Simulation summary

| compound | space group | case | method | atomic volume [Å3/atom] | measured |
|---|---|---|---|---|---|
| CoNi2Ga | P4/mmm | -1% uniaxial strain along [001] | MACE-MPA-0 (machine-learned potential) | 11 | - |
| AgPS3 | C2/m | - | r²SCAN | 22 | volume = 21.13 Å³/atom (diffraction) |
| ZrCu8 | I4/mmm | - | GGA-PBEsol | 13 | - |
| ilmenite-type MgGeO3 | - | -0.5% uniaxial strain parallel to [0001] | PET-OMAD-S (machine-learned potential) | 10 | unstrained MgGeO3 (R-3): volume = 9.67 Å³/atom (diffraction) |
| Ti10Al3Sb3 (titanium aluminum antimonide) | P-62m | - | r²SCAN | 18 | - |
| PbZnSSe | R-3m | - | r²SCAN | 22 | - |
| Ta3Mo5 | P4/mmm | - | r²SCAN | 16 | - |
| AlSeCl | P-1 | - | LDA | 24 | - |
| La2Ni3Ge | P-6m2 | - | GGA-PBEsol | 19 | - |
| intermetallic SrAgBi | P4/nmm | - | PET-OMAD-S (machine-learned potential) | 29 | SrAgBi (P63/mmc): volume = 29.10 Å³/atom (diffraction) |
| Sr2CuSi3 (strontium copper silicide) | Fmmm | - | r²SCAN | 23 | - |
| intermetallic Zr4CoPd | I422 | - | GGA-PBEsol | 19 | - |
| Sr2FeO3Br | P4/nmm | - | rev-vdW-DF2 | 17 | volume = 16.72 Å³/atom (diffraction) |
| P2Se2O9 | Cc | - | r²SCAN | 12 | - |
| intermetallic CoNiAgIr | Pmm2 | -1% uniaxial strain parallel to [010] | HSE | 14 | - |
| SrPt2B2N | I4/mmm | at 5 gigapascals | GGA-PBEsol | 13 | - |
| Rb2PoCl4 | I4/mmm | - | r²SCAN+rVV10 | 33 | - |
| La-123 (Ba2LaCu3O7) | - | - | r²SCAN | 14 | - |
| Cu3Mo2O9 | P-1 | - | r²SCAN | 13 | Cu3Mo2O9 (Pna21): volume = 13.74 Å³/atom (diffraction) |
| CeRuSn | C2/m | - | GGA-PBEsol | 22 | - |
| ZnTa2O6 (zinc tantalum oxide) | Imm2 | - | r²SCAN | 12 | ZnTa2O6 (Pbcn): volume = 11.32 Å³/atom (diffraction) |
| wolframite-type GaTaO4 | - | - | r²SCAN | 11 | - |
| Sr(NO3)2 | Pa-3 | - | rVV10 | 13 | volume = 13.09 Å³/atom (diffraction) |
| Nb8Mn | I4/mmm | - | r²SCAN | 18 | - |
| Mg2MoSe5 (magnesium molybdenum selenide) | Cmcm | at 15 gigapascals | PET-MAD-S 1.6 (machine-learned potential) | 19 | - |
| Ba2YV3O8 (barium yttrium vanadium oxide) | Pmmm | - | r²SCAN+U | 13 | - |
| Ti2Rh3Sn | P-3m1 | - | r²SCAN | 16 | - |
| NiGaF5 (nickel gallium fluoride) | C2/c | - | r²SCAN+U | 12 | - |
| NaBiCl4 | P2/c | - | r²SCAN+rVV10 | 28 | - |
| Heusler Co2TiSn | Fm-3m | - | r²SCANh | 14 | volume = 14.02 Å³/atom (diffraction) |
| ZrTi2O (zirconium titanium oxide) | Cmmm | - | PET-OMat-S (machine-learned potential) | 15 | - |
| CaRhAl4Si2 (calcium rhodium aluminum silicide) | P4/mmm | - | r²SCAN | 18 | - |